La6Ni2Ru [P2_1/c, no. 14] by DFT (r2SCAN) → volume 29.7 Å³/atom
Pb2AlTaO6 [Fm-3m, no. 225], ε_biax = -3% in the (001) plane by OFR2 → volume 11.7 Å³/atom
ordered ScAs0.5Sb0.5 [P4/mmm, no. 123] by MACE-MPA-0 (machine-learned potential) → volume 23.3 Å³/atom
L21 YCu2In by DFT (r2SCAN) → volume 17.9 Å³/atom; vs experimental value: volume = 17.98 Å³/atom (diffraction)
Cs4H4TeS3 [Cm, no. 8] by DFT (PBEsol) → volume 27.5 Å³/atom
CaHfTiPt2 [I-4m2, no. 119] by DFT (r2SCAN) → volume 21.4 Å³/atom
Tl9BiHTe6 [P1], no spin by DFT (r2SCAN) → volume 32.6 Å³/atom
Lu2WO6 [P2_12_12_1, no. 19] by DFT (r2SCAN) → volume 12.4 Å³/atom; vs experimental value: Lu2WO6 (P2/c): volume = 11.96 Å³/atom (300 K, diffraction)
Cs3InV2Cl9 [C2/m, no. 12] by r2SCAN+U+rVV10 → volume 28.4 Å³/atom
V2PdN [P6_3/mmc, no. 194] by DFT (r2SCAN) → volume 11.5 Å³/atom
MgAl2Te4 [Ama2, no. 40] by DFT (PBEsol) → volume 31.9 Å³/atom
Rb3PdBr6 [P2_1/c, no. 14] by r2SCAN+rVV10 → volume 34.8 Å³/atom
HfRh2Cu [P4/mmm] by HSE12 → volume 14.6 Å³/atom
Mg2Zn4S4TeSe [Cm, no. 8] by DFT (r2SCAN) → volume 22.6 Å³/atom
Rb2Mg2O3 [P2_1/c, no. 14] by DFT (r2SCAN) → volume 16.1 Å³/atom
rhenium triboride [R-3m, no. 166] by WC → volume 9.1 Å³/atom